First-principles data

monoclinic SnGe2Si (space group C2/c); r2SCAN; E_form: 0.08 eV per atom
PtCuSn2 (space group P-3m1); r2SCAN+rVV10; E_form: -0.34 eV per atom
epsilon-Ag3Sn (space group Pmmn); r2SCAN+D3(BJ)-ATM (remark: doubtful: it includes the strain energy of another functional's geometry); E_form: 0.01 eV per atom [experimental value: formation enthalpy = -18.76 kJ/mol (298.15 K, solid-state EMF at 327-427 K)]
trigonal ScPaGeO6 (space group P-31c); r2SCAN; E_form: -3.13 eV per atom